Calculated properties

| Formula | Symmetry | Case | observed | Theory | Remark | Result |
|---|---|---|---|---|---|---|
| HfTa2Os2 | I4/mmm | - | - | r²SCAN | - | magnetization M 0.00 μ_B/atom |
| ThAu2 | P6/mmm, hexagonal | - | - | r²SCAN | - | electrical resistivity at 300 K 21.6 uOhm cm |
| CoNpTe | F-43m, cubic | - | - | r2SCAN+rVV10 | - | magnetization M 0.00 μ_B/atom |
| BaMnO2 | R-3m | - | - | r2SCAN+U | - | volume per atom 15.4 Å3/atom |
| LaZn3P3 | P6_3/mmc, hexagonal | - | band gap = 0.4 eV (hexagonal ScAl3C3-type, powder, UV-Vis diffuse reflectance) | r2SCAN+rVV10 | - | calculated energy band gap 0.32 eV |
| hexagonal close-packed zinc | - | (0001) surface plane, film thickness 12.0 Å | surface energy = 0.575 J/m² (hcp, single crystal, (0001) face, cleavage) | GGA-PBE | doubtful: it includes the strain energy of another functional's geometry | E_surf 0.31 J m⁻² |
| GeSiO4 | Pc, monoclinic | - | - | HSE06@PBE | - | calculated lowest direct bandgap 6.238 eV |
| Na2LiGa3Te6 | Fdd2, orthorhombic | - | - | r2SCAN+rVV10 | - | magnetization M 0.00 μ_B/atom |
| Au3Pb | Pm-3m, cubic | constrained to the Pd3Pb lattice | - | GGA-PBEsol | - | average nearest-neighbour interatomic distance 2.854 angstrom; mean distance d_avg of the 12 nearest atoms from the Au site 2.854 angstrom |
| BiMnF8 | C2/m, monoclinic | - | - | r2SCAN+U | - | density 4.95 g/cc |
| MoGeSi | P4/nmm | - | - | r²SCAN | without LO-TO splitting | highest-frequency Γ mode without LO–TO splitting 402 1/cm |
| RuCoRh | I4mm, tetragonal | constrained to the RuCoNi lattice | - | GGA-PBEsol | doubtful | max. atomic spin moment ms 0.184 μB |